Simulation summary

- cuprite (dicopper oxide), at 10 GPa: GW (G0W0@PBE) computed minimum vertical band gap 0.908 eV; vs experiment: Cu2O (Pn-3m) at ambient pressure: band gap = 2.1 eV (direct)
- rhombohedral perovskite mercury titanate (space group R3c): r²SCAN+D4 static relative permittivity 78.3
- monoclinic Sr2(BH4)I3 (space group Pm): r²SCAN energy relative to the most stable decomposition products 7 meV atom⁻¹
- KBa2BiO (space group Cmcm): r²SCAN calculated density 5.52 g/cm³, energy relative to the most stable decomposition products -1 meV atom⁻¹, cohesive energy Ec 3.68 eV atom⁻¹
- monoclinic Rb2Cd2O3 (space group P21/c): r²SCAN+rVV10 mean atomic volume 19.1 A^3/atom
- trigonal ZrSi2N3 (space group P-3m1): PET-OMat-S (machine-learned potential) lowest optical-branch frequency at the BZ center (negative for an imaginary mode) 81.21 cm^-1
- orthorhombic TaO2F (tantalum dioxide fluoride) (space group Pmma): HSE (remark: without LO-TO splitting) top zone-centre optical mode 988 cm^-1
- tetragonal InAlP2 (space group P-4m2), -1.5% biaxial strain in the (001) plane, other dimensions held: GGA-PBEsol static relative permittivity 11.8
- K2TeCl6 (space group P21/c): r²SCAN+rVV10 mean atomic volume 28.4 A^3/atom; vs experiment: K2TeCl6 (Fm-3m): volume = 28.96 Å³/atom (diffraction)
- normal spinel magnesium aluminium oxide: PET-OMAD-S (machine-learned potential) mean atomic volume 9.5 A^3/atom; vs experiment: volume = 9.42 Å³/atom (diffraction)
- tetragonal La2MoO6 (space group I-42m): HSE computed energy band gap 5.01 eV; vs experiment: band gap = 3.65 eV (powder, absorption edge from reflection spectrum)
- orthorhombic Lu6Ni2Sn (space group Immm): r²SCAN calculated density 10.17 g/cm³, cohesive energy Ec 4.71 eV atom⁻¹, density of states at the Fermi energy 0.64 per eV per atom
- trigonal YGaN2 (space group P3m1), on the lattice of YAlN2: GGA-PBEsol avg. NN distance rNN 2.000 angstrom, ⟨dNN⟩ (Ga site, 4-fold coordination) 2.021 angstrom
- LaIrAs2 (space group Pnma): r²SCAN ΔEf -0.98 eV atom⁻¹
- rhombohedral TlErS2 (space group R-3m): r²SCAN+rVV10 calculated density 7.19 g/cm³; vs experiment: density = 6.9 g/cm³ (alpha-NaFeO2 type)
- tetragonal KPdH4 (space group P4/mmm), wavelength: 633, thickness: 10: r²SCAN+rVV10 minimum plasma frequency over polarization directions 1.27 eV, width of the transparency window above the lowest plasmon 2.91 eV, optical reflectance for 633 nm light 50 %, plasmonic quality factor −ε1/ε2 at 633 nm 0.22, CIELAB L* 70, CIELAB a* 9